DFT results

We ran DFT (r2SCAN) on RbVO2(SO4) (space group P212121) and found that its formation energy is -2.09 eV per atom. When GaRh$_{2}$Ce$_{2}$ (space group P$\bar{1}$) is calculated with DFT (r2SCAN), the computed electronic band gap is 0.00 eV. When Si$_{2}$HfVN$_{4}$ (space group R3m) is calculated with PBEsol+DMFT, the largest persistent d-electron local moment in the paramagnet is 1.097 Bohr magnetons, the largest instantaneous d-shell magnetic moment is 2.050 Bohr magnetons and the quasiparticle mass enhancement 1/Z is 2.027. When CrP$_{2}$O$_{7}$ (space group P$\bar{1}$) is calculated with r2SCAN+U, the m*$_{h}$,a is 2.8 m_e. When C$_{34}$H$_{42}$Cl$_{2}$N$_{2}$ (space group P$\bar{1}$) is calculated with r2SCAN+rVV10, the bulk modulus B$_{0}$ is 12 GPa. We ran r2SCAN+rVV10 on amorphous Si$_{0.81}$P$_{0.19}$O$_{2.095}$ (remark: a learned potential made the glass) and found that its average Born effective charge of O is -1.57 e, its average Born effective charge of P is 3.40 e and its average Born effective charge of Si is 3.25 e. When K2TlRhCl6 (space group R-3) is calculated with r2SCAN+rVV10, the energy above hull (E$_{hull}$) is 42 meV atom⁻¹, the cohesive energy E$_{c}$ is 3.31 eV per atom, the ρ is 3.59 g/cm³ and the E$_{form}$ (SOC) is -1.509 eV per atom. We ran DFT (r2SCAN) on Al$_{2}$Ca$_{3}$ (space group C2/c) and found that its imaginary part of the interband dielectric function at 3 eV is 4.7 and its imaginary part of the interband dielectric function at 5 eV is 4.6. When ordered Mg$_{0.5}$Zn$_{0.5}$O (space group P3m1) ((1,1) superlattice) is calculated with DFT (PBEsol), the polycrystalline shear modulus in the Voigt-Reuss-Hill approximation is 42.84 GPa, the Young's modulus E in the Hill approximation is 115.9 GPa, the Voigt-Reuss-Hill Poisson ratio ν$_{VRH}$ is 0.352, the longitudinal acoustic velocity (polycrystalline average) is 6.634 km/s, the isotropic aggregate V$_{S}$ is 3.167 km/s and the Debye temperature derived from elastic moduli is 465.5 K. We ran optB88-vdW on L21 SnNiCu$_{2}$ and found that its V/N is 14.0 Å³ per atom. Experimentally, SnNiCu2 (Fm-3m) has a volume of 13.26 Å³/atom (diffraction). When GdCsCl$_{4}$ (space group P$\bar{1}$) is calculated with r2SCAN+rVV10 shifted to the HSE06 gap, the RI (long-wavelength limit) is 1.71, the optical dielectric constant is 2.91, the refractive index n (λ = 589 nm) is 1.73, the double refraction at long wavelengths is 0.030, the birefringence Δn at 589 nm is 0.031 and the constringence is 52. When beta-sodium metavanadate is calculated with hybrid DFT (HSE06), the computed electronic band gap is 4.65 eV. In experiments on NaVO3 (C2/c), the band gap is 3.1 eV (powder, 295 K, diffuse reflectance). When AgIrCa$_{2}$N (space group P4/mmm) is calculated with DFT (r2SCAN), the Ir 5d orbital occupancy per atom is 7.8, the normalized first moment of the occupied Ir 5d projected density of states about E$_{F}$ is -3.02 eV, the Ag 4d orbital occupancy per atom is 9.9, the normalized first moment of the occupied Ag 4d projected density of states about E$_{F}$ is -4.94 eV, the N 2p orbital occupancy per atom is 4.4 and the normalized first moment of the occupied N 2p projected density of states about E$_{F}$ is -5.30 eV. When a film of cubic KCl(100) on tetragonal ZnP$_{2}$(001) is calculated with r2SCAN+rVV10, the ideal work of separation (W$_{sep}$) is 0.24 J/m², the minimum distance across the interface d$_{min}$ is 2.50 Å and the dipole-induced potential shift at the interface is -1.17 eV. We ran r2SCAN+rVV10 on CsYMgCl6 (space group P312) and found that its electron band mass is 4.00 m_e. We ran DFT (r2SCAN) on In$_{3}$Au$_{4}$Ba$_{2}$Ge (space group P$\bar{4}$m2) and found that its mean Ba Bader volume is 27.1 Å3, its mean Au Bader volume is 28.4 Å3, its mean In Bader volume is 22.0 Å3 and its mean Ge Bader volume is 22.2 Å3. When the silver metaborate(1 1 0) surface (space group Cc) is calculated with DFT (r2SCAN) (remark: may be polar), the γ$_{surf}$ is 0.45 J/m². When Cs2LiScCl6 (space group Fm-3m) is calculated with DFT (r2SCAN) (remark: doubtful), the hole conductivity effective mass (directional harmonic mean) is 1.527 m_e. When Sn$_{2}$PtRuNb$_{2}$ (space group I$\bar{4}$2d) (300 K) is calculated with DFT (r2SCAN), the 50% quantile of the κ$_{L}$-weighted phonon frequency distribution is 54 1/cm and the 90% quantile of the κ$_{L}$-weighted phonon frequency distribution is 136 1/cm. We ran DFT (r2SCAN) on InEu$_{3}$O$_{6}$ (space group Cmc2$_{1}$) and found that its opposite-spin valence band edge below the VBM is 0.99 eV and its width of the fully spin-polarized energy window above the CBM is 2.03 eV. When Pd(001) on Sr-ended SrHfO3(010) (orthorhombic perovskite structure) is calculated with r2SCAN+rVV10 with HSE06 band edges, the electron barrier height is 3.03 eV. When amorphous Hf$_{0.69}$Al$_{0.26}$Y$_{0.05}$O$_{1.845}$ is calculated with r2SCAN+rVV10 (remark: a learned potential made the glass), the mass density is 7.963 g/cm³, the modulus of elasticity is 154.893 GPa, the mean number of nearest neighbours around a cation is 5.952, the average bond length is 2.055 Å and the formation energy relative to the pure elements is -3.624 eV per atom. When a film of tetragonal MoO$_{2}$(100) on monoclinic Pt$_{3}$Si(110) is calculated with r2SCAN+rVV10, the ideal work of separation (W$_{sep}$) is 1.86 J/m², the minimum distance across the interface d$_{min}$ is 1.65 Å and the contact potential difference is 0.77 eV. We ran r2SCAN shifted to the HSE06 gap on Hf$_{3}$AgCa$_{3}$F$_{20}$ (space group P6$_{3}$/m) and found that its computed offset of the absorption onset above the band gap is 0.01 eV, its energy at which direct absorption first reaches 10 per micrometre is 2.84 eV, its direct-transition absorption coefficient α(589 nm) is 0.00 per μm and its ideal solar cell efficiency η (thickness L = 0.5 μm, direct absorption) is 6.4 %.